| Formula | Symmetry | Method | Result | experimental value |
|---|---|---|---|---|
| CaPtIn₂ | Cmcm | DFT-r2SCAN | field gradient Vzz (Ca) 3.31 ×10²¹ V/m²; field gradient's asymmetry (Ca) 0.86; quadrupole coupling size (Ca) 3.26 MHz; highest NQR line (Ca) 0.644 MHz; field gradient Vzz (In) 7.72 ×10²¹ V/m²; field gradient's asymmetry (In) 0.30 | - |
| Sc₆CuGa₅ | Cmmm | DFT-r2SCAN | field gradient Vzz (Cu) -0.26 ×10²¹ V/m²; field gradient's asymmetry (Cu) 0.71; quadrupole coupling size (Cu) 1.40 MHz; highest NQR line (Cu) 0.756 MHz | - |
| Li₂SeBr₆ | P-31m | r2SCAN+rVV10 | field gradient Vzz (Li) 0.00 ×10²¹ V/m²; field gradient Vzz (Se) 0.127 ×10²¹ V/m²; field gradient's asymmetry (Se) 0.00; field gradient Vzz (Br) 46.3 ×10²¹ V/m²; field gradient's asymmetry (Br) 0.06; quadrupole coupling size (Br) 346 MHz | - |
| FeNi₂GaN | P4/mmm | DFT-r2SCAN | field gradient Vzz (Ga) 2.35 ×10²¹ V/m²; field gradient's asymmetry (Ga) 0.00; quadrupole coupling size (Ga) 9.71 MHz; highest NQR line (Ga) 4.86 MHz; field gradient Vzz (N) -1.09 ×10²¹ V/m²; field gradient's asymmetry (N) 0.00 | - |
| LuPd₂Si | Pnma | DFT-r2SCAN | field gradient Vzz (Lu) -9.05 ×10²¹ V/m²; field gradient's asymmetry (Lu) 0.84; quadrupole coupling size (Lu) 764 MHz; highest NQR line (Lu) 151 MHz; field gradient Vzz (Pd) -5.50 ×10²¹ V/m²; field gradient's asymmetry (Pd) 0.66 | - |
| BaTeO₃ | Pnma | DFT-r2SCAN | field gradient Vzz (Ba) 7.92 ×10²¹ V/m²; field gradient's asymmetry (Ba) 0.46; quadrupole coupling size (Ba) 45.2 MHz; highest NQR line (Ba) 23.4 MHz; field gradient Vzz (Te) -42.5 ×10²¹ V/m²; field gradient's asymmetry (Te) 0.12 | - |
| cubic ZnIn₂S₄ | Fd-3m | DFT-r2SCAN | field gradient Vzz (Zn) 0.00 ×10²¹ V/m²; field gradient Vzz (In) 0.097 ×10²¹ V/m²; field gradient's asymmetry (In) 0.00; quadrupole coupling size (In) 1.82 MHz; highest NQR line (In) 0.303 MHz; field gradient Vzz (S) 4.12 ×10²¹ V/m² | - |
| Fe3PdN | Pm-3m | DFT-r2SCAN | field gradient Vzz (Fe) -4.94 ×10²¹ V/m²; field gradient's asymmetry (Fe) 0.00; field gradient Vzz (Pd) 0.00 ×10²¹ V/m²; field gradient Vzz (N) 0.00 ×10²¹ V/m² | - |
| SrCaSn | P4/nmm | DFT-r2SCAN | field gradient Vzz (Sr) 1.33 ×10²¹ V/m²; field gradient's asymmetry (Sr) 0.00; quadrupole coupling size (Sr) 9.79 MHz; highest NQR line (Sr) 1.63 MHz; field gradient Vzz (Ca) 0.057 ×10²¹ V/m²; field gradient's asymmetry (Ca) 0.00 | - |
| Ba₂VF₈ | C2/m | r2SCAN+U | field gradient Vzz (Ba) -14.0 ×10²¹ V/m²; field gradient's asymmetry (Ba) 0.43; quadrupole coupling size (Ba) 79.9 MHz; highest NQR line (Ba) 41.2 MHz; field gradient Vzz (V) 12.2 ×10²¹ V/m²; field gradient's asymmetry (V) 0.32 | - |
| RbTlThBr₆ | P-31c | r2SCAN+rVV10 | field gradient Vzz (Rb) 1.85 ×10²¹ V/m²; field gradient's asymmetry (Rb) 0.00; quadrupole coupling size (Rb) 5.96 MHz; highest NQR line (Rb) 2.98 MHz; field gradient Vzz (Tl) 6.17 ×10²¹ V/m²; field gradient's asymmetry (Tl) 0.00 | - |
| AgZn₂F₆ | C2/m | DFT-r2SCAN | field gradient Vzz (Ag) 25.1 ×10²¹ V/m²; field gradient's asymmetry (Ag) 0.03; field gradient Vzz (Zn) -2.46 ×10²¹ V/m²; field gradient's asymmetry (Zn) 0.41; quadrupole coupling size (Zn) 7.24 MHz; highest NQR line (Zn) 2.11 MHz | - |
| Zn2In2Bi | P4/mbm | DFT-r2SCAN | field gradient Vzz (Zn) -2.86 ×10²¹ V/m²; field gradient's asymmetry (Zn) 0.27; quadrupole coupling size (Zn) 8.45 MHz; highest NQR line (Zn) 2.50 MHz; field gradient Vzz (In) 7.39 ×10²¹ V/m²; field gradient's asymmetry (In) 0.31 | - |
| Sr₆AsN₂Cl₃ | C2/m | r2SCAN+rVV10 | field gradient Vzz (As) 3.89 ×10²¹ V/m²; field gradient's asymmetry (As) 0.01; quadrupole coupling size (As) 29.3 MHz; highest NQR line (As) 14.6 MHz; field gradient Vzz (N) 1.16 ×10²¹ V/m²; field gradient's asymmetry (N) 0.01 | - |
| Y₂Co₅Si₄ | Fmmm | DFT-r2SCAN | field gradient Vzz (Y) 3.82 ×10²¹ V/m²; field gradient's asymmetry (Y) 0.37; field gradient Vzz (Si) 4.45 ×10²¹ V/m²; field gradient's asymmetry (Si) 0.96 | - |
| CaHf₂Ir₃ | P4/mmm | DFT-r2SCAN | field gradient Vzz (Ca) -2.93 ×10²¹ V/m²; field gradient's asymmetry (Ca) 0.00; quadrupole coupling size (Ca) 2.89 MHz; highest NQR line (Ca) 0.620 MHz; field gradient Vzz (Hf) 0.54 ×10²¹ V/m²; field gradient's asymmetry (Hf) 0.00 | - |
| DyFe2SiC | Cmcm | DFT-r2SCAN | field gradient Vzz (Fe) 3.40 ×10²¹ V/m²; field gradient's asymmetry (Fe) 0.94; field gradient Vzz (Si) 2.06 ×10²¹ V/m²; field gradient's asymmetry (Si) 0.59; field gradient Vzz (C) -2.31 ×10²¹ V/m²; field gradient's asymmetry (C) 0.33 | - |
| RbMnSbCl₆ | P312 | r2SCAN+U+rVV10 | field gradient Vzz (Rb) -1.71 ×10²¹ V/m²; field gradient's asymmetry (Rb) 0.00; quadrupole coupling size (Rb) 5.52 MHz; highest NQR line (Rb) 2.76 MHz; field gradient Vzz (Mn) -0.155 ×10²¹ V/m²; field gradient's asymmetry (Mn) 0.00 | - |
| SrCu₃Rh₄O₁₂ | Im-3 | r2SCAN+U | field gradient Vzz (Sr) 0.00 ×10²¹ V/m²; field gradient Vzz (Cu) -7.17 ×10²¹ V/m²; field gradient's asymmetry (Cu) 0.16; quadrupole coupling size (Cu) 38.1 MHz; highest NQR line (Cu) 19.2 MHz; field gradient Vzz (Rh) 7.25 ×10²¹ V/m² | - |
| Sc2PtAg | P4/mmm | DFT-r2SCAN | field gradient Vzz (Sc) 1.35 ×10²¹ V/m²; field gradient's asymmetry (Sc) 0.73; quadrupole coupling size (Sc) 7.20 MHz; highest NQR line (Sc) 1.45 MHz; field gradient Vzz (Ag) -1.97 ×10²¹ V/m²; field gradient's asymmetry (Ag) 0.00 | - |
| monoclinic CsSnCl₃ | - | r2SCAN+rVV10 | field gradient Vzz (Cs) 3.38 ×10²¹ V/m²; field gradient's asymmetry (Cs) 0.18; quadrupole coupling size (Cs) 0.280 MHz; highest NQR line (Cs) 0.060 MHz; field gradient Vzz (Sn) -16.3 ×10²¹ V/m²; field gradient's asymmetry (Sn) 0.15 | quadrupole coupling = 0.19 MHz (for Cs, for ¹³³Cs, at room temperature, from NMR spinning sidebands, on a powder) |
| CrSnMoO₆ | P4₂nm | r2SCAN+U | field gradient Vzz (Mo) 9.71 ×10²¹ V/m²; field gradient's asymmetry (Mo) 0.80; quadrupole coupling size (Mo) 5.17 MHz; highest NQR line (Mo) 1.41 MHz | - |
| KLiThBr₆ | P-31c | r2SCAN+rVV10 | field gradient Vzz (K) -0.134 ×10²¹ V/m²; field gradient's asymmetry (K) 0.00; quadrupole coupling size (K) 0.196 MHz; highest NQR line (K) 0.098 MHz; field gradient Vzz (Li) -0.011 ×10²¹ V/m²; field gradient's asymmetry (Li) 0.00 | - |
| CrFe3Pd12 | P4/mmm | DFT-r2SCAN | field gradient Vzz (Cr) -1.35 ×10²¹ V/m²; field gradient's asymmetry (Cr) 0.00; quadrupole coupling size (Cr) 4.89 MHz; highest NQR line (Cr) 2.44 MHz | - |
| K₃CaIrO₆ | R-3c | DFT-r2SCAN | field gradient Vzz (K) -1.93 ×10²¹ V/m²; field gradient's asymmetry (K) 0.96; quadrupole coupling size (K) 2.81 MHz; highest NQR line (K) 1.61 MHz; field gradient Vzz (Ca) -5.32 ×10²¹ V/m²; field gradient's asymmetry (Ca) 0.00 | - |
| Cs₂MgSiS₄ | Fddd | r2SCAN+rVV10 | field gradient Vzz (Cs) 9.79 ×10²¹ V/m²; field gradient's asymmetry (Cs) 0.63; quadrupole coupling size (Cs) 0.812 MHz; highest NQR line (Cs) 0.167 MHz; field gradient Vzz (Mg) -1.03 ×10²¹ V/m²; field gradient's asymmetry (Mg) 0.18 | - |
| La₂CoIr₃As₄ | P-4m2 | DFT-r2SCAN | field gradient Vzz (La) -1.47 ×10²¹ V/m²; field gradient's asymmetry (La) 0.57; quadrupole coupling size (La) 7.31 MHz; highest NQR line (La) 1.51 MHz; field gradient Vzz (Co) -3.34 ×10²¹ V/m²; field gradient's asymmetry (Co) 0.00 | - |
| Sr(OH)2 | Pnma | DFT-r2SCAN | field gradient Vzz (Sr) 2.29 ×10²¹ V/m²; field gradient's asymmetry (Sr) 0.25; quadrupole coupling size (Sr) 16.9 MHz; highest NQR line (Sr) 2.80 MHz | - |
| Zr4AuZnC2 | P-6m2 | DFT-r2SCAN | field gradient Vzz (Zn) -12.0 ×10²¹ V/m²; field gradient's asymmetry (Zn) 0.00; quadrupole coupling size (Zn) 35.5 MHz; highest NQR line (Zn) 10.6 MHz; field gradient's asymmetry (C) 0.00 | - |
| Na2Pd(SeO4)2 | P-1 | DFT-r2SCAN | field gradient Vzz (Na) 0.83 ×10²¹ V/m²; field gradient's asymmetry (Na) 0.57; quadrupole coupling size (Na) 2.10 MHz; highest NQR line (Na) 1.10 MHz; field gradient Vzz (Se) -6.35 ×10²¹ V/m²; field gradient's asymmetry (Se) 0.75 | - |
| BaSrAs | P2₁/m | r2SCAN+rVV10 | field gradient Vzz (As) 3.31 ×10²¹ V/m²; field gradient's asymmetry (As) 0.03; quadrupole coupling size (As) 24.9 MHz; highest NQR line (As) 12.5 MHz | - |
| Ca₃Cu₃Zn | Cmcm | DFT-r2SCAN | field gradient Vzz (Zn) -3.77 ×10²¹ V/m²; field gradient's asymmetry (Zn) 0.87; quadrupole coupling size (Zn) 11.1 MHz; highest NQR line (Zn) 3.01 MHz | - |